Calculated properties

Crystal; Symmetry; experimental value; Theory; Remark; Energy of formation [eV per atom]
AgSiZr2; P4/mmm; -; DFT (PBEsol); -; -0.4
weberite-type La3O7Ta; -; -; r²SCANh; -; -3.7
Ag2CeF9Rb3; P-3m1; -; DFT (r2SCAN); -; -2.8
Al2GaSb3; C222; -; hybrid DFT (HSE06); doubtful: it includes the strain energy of another functional's geometry; -0.3
ZrN; P63/mmc; ZrN (fcc metal lattice, Fm-3m): formation enthalpy = -1.893 eV/atom (298 K); DFT (PBEsol); -; -1.9
As4MoTa; Cm; -; DFT (r2SCAN); -; -0.4
O7Ti4; C2/m; O7Ti4 (P-1): formation enthalpy = -3404.5 kJ/mol, or -3.2078 eV/atom (single crystal, 298.15 K, 3rd law equilibria); r²SCAN+U; -; -3.2
AgO5Se2; Pbcn; -; DFT (r2SCAN); -; -0.6
trirutile O6Ta2V; -; -; hybrid DFT (HSE06); -; -2.9
AgBr2I; C2/m; -; r²SCAN+rVV10; -; -0.2
NdZnB5O10; P21/c; -; DFT (r2SCAN); -; -2.7
Co3La2Sn5; Ibam; -; DFT (r2SCAN); -; -0.4
Na4MgGe2S6; C2; -; DFT (r2SCAN); -; -1.1
CsK3Zn2H8; P-3m1; -; DFT (r2SCAN); -; -0.3
Mg5InAl; P4/mmm; -; DFT (PBEsol); -; 0.0
Ni5Si2; Cccm; Ni5Si2 (P321): formation enthalpy = -302 kJ/mol (298 K); DFT (r2SCAN); -; -0.4
Hf3Zr2In3; Pmmm; -; DFT (r2SCAN); -; -0.3
Pa2CHTe2; Ibam; -; DFT (r2SCAN); -; -0.9
AgBr3K2; Pnma; -; r²SCAN+rVV10; -; -1.5
AgCrTi2; P4/mmm; -; DFT (r2SCAN); -; 0.0
CuNTi3; P63/mmc; -; AM05; doubtful: it includes the strain energy of another functional's geometry; -0.8
S2Se2SnW; R3m; -; RPA@r²SCAN; -; -0.4
TaMn2; P63/mmc; formation enthalpy = -43 kJ/mol, or -0.15 eV per atom (by direct synthesis calorimetry); r²SCAN0; -; 0.2
Mn5Sc; Amm2; -; DFT (r2SCAN); -; 0.0